Computed values

Crystal & Space group & System & Theory & Remark & Result & expt. \\
\hline
scandium silver telluride (ScAgTe₂) & P3̄m1 & - & PET-OMAD-S (machine-learned potential) & - & lowest ω_opt(Γ) (< 0 if imaginary) 67.33 1/cm; average linear thermal expansion coefficient at room temperature 19.35 ppm/K; linear thermal expansivity normal to the c-axis at room temperature 7.153 ppm/K; linear expansion coefficient α∥c at room temperature 43.75 ppm/K; Grüneisen γ(300 K) 2.092; molar heat capacity at constant pressure and 300 K 100.56 J/(mol K) & - \\
MgGaAlSe4 & I-4 & - & r²SCAN+rVV10 & - & vib. entropy (50 K) 29.4 J/(mol K); vib. entropy (100 K) 81.9 J/(mol K); vib. entropy (200 K) 168.7 J/(mol K); vib. entropy (298 K) 230.3 J/(mol K); vib. entropy (600 K) 346.5 J/(mol K); vib. entropy (1000 K) 434.7 J/(mol K) & - \\
TiSn2Te6 & P-31m & - & PBEsol+DMFT & - & Sommerfeld parameter γ 18.927 mJ/(mol K²) & - \\
MgZn3F8 & Cm & - & r2SCAN meta-GGA & - & Cv(50 K) 54 J/(mol K); Cv(100 K) 131 J/(mol K); Cv(200 K) 218 J/(mol K); Cv(298 K) 256 J/(mol K); Cv(600 K) 287 J/(mol K); Cv(1000 K) 295 J/(mol K) & - \\
intermetallic HfTiZnIn & P4mm & - & PBEsol+DMFT & - & Sommerfeld parameter γ 12.796 mJ/(mol K²) & - \\
niobium tin telluride (Nb₆SnTe) & Pm3̄ & - & r2SCAN meta-GGA & - & energy above hull (E_hull) 0.0 meV per atom; cohesive energy 5.79 eV per atom; density of states at the Fermi energy 0.32 per eV per atom; Sommerfeld parameter γ from the bare DOS at EF 6.08 mJ/(mol K²); ρ 9.05 g/cm^3; SOC-corrected formation energy -0.273 eV per atom & - \\
rocksalt NbC & Fm3̄m & (110)-plane biaxial strain: +2% & PBEsol+DMFT & - & Sommerfeld parameter γ 1.910 mJ/(mol K²) & NbC (Fm-3m): Sommerfeld coefficient = 3 mJ/(mol K²) (from the normal state's heat capacity, on a pressed powder) \\
Ta2NiS4 & P-3m1 & sheet, 1 layer & PBEsol+DMFT & - & Sommerfeld parameter γ 21.133 mJ/(mol K²) & - \\
intermetallic VMo₅Rh₆ & Immm & - & r2SCAN meta-GGA & - & energy above hull (E_hull) 20 meV per atom; cohesive energy 5.67 eV per atom; density of states at the Fermi energy 0.60 per eV per atom; Sommerfeld parameter γ from the bare DOS at EF 16.8 mJ/(mol K²); ρ 11.1 g/cm^3 & - \\
intermetallic Mg₄Al & Immm & - & DFT (PBEsol) & - & lowest ω_opt(Γ) (< 0 if imaginary) 95.56 1/cm; average linear thermal expansion coefficient at room temperature 22.92 ppm/K; Grüneisen γ(300 K) 1.625; molar heat capacity at constant pressure and 300 K 122.15 J/(mol K); standard entropy at 298.15 K 155.10 J/(mol K) & - \\
non-crystalline Sb₃₇Ge₂₄Se₃₉ & - & - & r²SCAN+rVV10 & a learned potential made the glass & vibrational entropy at 300 K 5.16 k_B per atom; zero-point vibrational energy (ZPVE) 23.8 meV per atom & - \\
CoPt5 & P-62m & - & PBEsol+DMFT & - & Sommerfeld parameter γ 74.58 mJ/(mol K²) & - \\
Nb8Co2RhSb4 & I-42m & - & r2SCAN meta-GGA & - & energy above hull (E_hull) 76 meV per atom; cohesive energy 5.42 eV per atom; density of states at the Fermi energy 0.71 per eV per atom; Sommerfeld parameter γ from the bare DOS at EF 25.0 mJ/(mol K²); ρ 8.92 g/cm^3; SOC-corrected formation energy -0.313 eV per atom & - \\
intermetallic Sr₂Pt₂In & C2/c & - & r2SCAN meta-GGA & - & energy above hull (E_hull) 0.0 meV per atom; cohesive energy 4.39 eV per atom; density of states at the Fermi energy 0.35 per eV per atom; Sommerfeld parameter γ from the bare DOS at EF 4.10 mJ/(mol K²); ρ 8.97 g/cm^3; SOC-corrected formation energy -0.886 eV per atom & - \\
lanthanum nickel copper germanide (La₂Ni₄CuGe₃) & P4̄m2 & - & r2SCAN meta-GGA & - & energy above hull (E_hull) 3 meV per atom; cohesive energy 4.79 eV per atom; density of states at the Fermi energy 0.67 per eV per atom; Sommerfeld parameter γ from the bare DOS at EF 15.7 mJ/(mol K²); ρ 7.84 g/cm^3 & - \\
huangite (CaAl₆S₄O₂₈H₁₂) & - & - & r²SCAN+rVV10 & - & Cv(50 K) 61 J/(mol K); Cv(100 K) 209 J/(mol K); Cv(200 K) 495 J/(mol K); Cv(298 K) 688 J/(mol K); Cv(600 K) 984 J/(mol K); Cv(1000 K) 1107 J/(mol K) & - \\
hafnium niobium oxide (HfNbO₄) & I4₁md & - & PBEsol+DMFT & - & Sommerfeld parameter γ 25.188 mJ/(mol K²) & - \\
ScAu2In & Fm-3m & - & r2SCAN meta-GGA & - & Cv(50 K) 54.8 J/(mol K); Cv(100 K) 80.8 J/(mol K); Cv(200 K) 94.0 J/(mol K); Cv(298 K) 97.2 J/(mol K); Cv(600 K) 99.2 J/(mol K); Cv(1000 K) 99.6 J/(mol K) & - \\
Co2CuIn2 & I4/mmm & -1.2% uniaxial strain along [100] & PBEsol+DMFT & - & Sommerfeld parameter γ 88.30 mJ/(mol K²) & - \\
BaGaAlO4 & C2 & - & r2SCAN meta-GGA & - & Cv(50 K) 31.5 J/(mol K); Cv(100 K) 63.7 J/(mol K); Cv(200 K) 105.0 J/(mol K); Cv(298 K) 130.2 J/(mol K); Cv(600 K) 159.6 J/(mol K); Cv(1000 K) 168.7 J/(mol K) & - \\
intermetallic Pd₂Pt₉Zn & P4/mmm & - & r2SCAN meta-GGA & - & energy above hull (E_hull) 0.0 meV per atom; cohesive energy 5.22 eV per atom; density of states at the Fermi energy 1.31 per eV per atom; Sommerfeld parameter γ from the bare DOS at EF 37.1 mJ/(mol K²); ρ 18.74 g/cm^3; SOC-corrected formation energy -0.147 eV per atom & - \\
AgBiTe2 & R-3m & - & PET-OMAD-S (machine-learned potential) & - & lowest ω_opt(Γ) (< 0 if imaginary) 65.16 1/cm; average linear thermal expansion coefficient at room temperature 23.92 ppm/K; Grüneisen γ(300 K) 2.476; molar heat capacity at constant pressure and 300 K 103.80 J/(mol K); standard entropy at 298.15 K 209.00 J/(mol K) & AgBiTe2 (room-temperature phase): linear thermal expansion coefficient = 25 10⁻⁶/K (below 120 C) \\
NbTaMgBa₃O₉ & P3m1 & - & r2SCAN meta-GGA & - & Cv(50 K) 58 J/(mol K); Cv(100 K) 144 J/(mol K); Cv(200 K) 252 J/(mol K); Cv(298 K) 303 J/(mol K); Cv(600 K) 352 J/(mol K); Cv(1000 K) 366 J/(mol K) & - \\
barium yttrium tungsten oxide (Ba₆Y₂W₃O₁₈) & R3̄m & - & r2SCAN meta-GGA & - & Cv(50 K) 154 J/(mol K); Cv(100 K) 319 J/(mol K); Cv(200 K) 499 J/(mol K); Cv(298 K) 589 J/(mol K); Cv(600 K) 682 J/(mol K); Cv(1000 K) 708 J/(mol K) & - \\